Computed values

formula	space group	case	method	remark	result	expt.
hexagonal Ti6Ge2Si	P-62m	-	GGA-PBEsol	without LO-TO splitting	highest zone-center phonon 470 cm-1	-
SmPtGe2	Immm	-	r²SCAN	-	interband ε2 (0.5 eV) 34; interband ε2 (0.75 eV) 32; interband ε2 (1 eV) 19; interband ε2 (1.25 eV) 17; interband ε2 (1.5 eV) 19; interband ε2 (2 eV) 18	-
hexagonal Sc3Pd2Al3	P-62m	-	r²SCAN	-	formation energy -0.70 eV/atom	-
orthorhombic BaCu3InS4	Ama2	Al_In center, 1 of 4 replaced	r2SCAN+SOC	-	calculated widest gap near the Fermi level 1.280 eV; calculated gap between filled and empty levels 1.280 eV	undoped BaCu3InS4 (Ama2): band gap 2.02 eV (UV-vis diffuse reflectance)
amorphous ZrO2	-	interstitial N	HSE	this method failed its lab check; a learned potential made the glass	standard deviation over sites of the transition level above valence band (+1/0) 0.22 eV; standard deviation over sites of the transition level above valence band (0/-1) 0.28 eV; standard deviation over sites of the transition level above valence band (-1/-2) 0.23 eV; standard deviation over sites of the transition level above valence band (-2/-3) 0.34 eV; standard deviation over sites of the transition level above valence band (+1/-1) 0.21 eV; standard deviation over sites of the transition level above valence band (-1/-3) 0.22 eV	-
a-Y2O3	-	Cu_i center	HSE	this method missed its lab check; a learned potential made the glass	standard deviation over sites of the vertical level above valence band (charge +3 to +2) 0.24 eV; standard deviation over sites of the vertical level above valence band (charge +2 to +1) 0.41 eV; standard deviation over sites of the vertical level above valence band (charge +1 to +2) 0.27 eV; standard deviation over sites of the vertical level above valence band (charge 0 to +1) 0.39 eV; standard deviation over sites of the vertical level above valence band (charge 0 to -1) 0.16 eV; standard deviation over sites of the vertical level above valence band (charge -1 to 0) 0.28 eV	-
orthorhombic Y4Au3Al	Pmm2	-	r²SCAN	-	mean Bader charge (Y) 1.68 e; mean Bader charge (Au) -1.93 e; mean Bader charge (Al) -0.91 e	-
trigonal CaMg2As2	P-3m1	Al_Mg center	DD-RSH-CAM	-	transition level above valence band (+1/0) 2.08 eV; transition level below conduction band (+1/0) 0.03 eV	-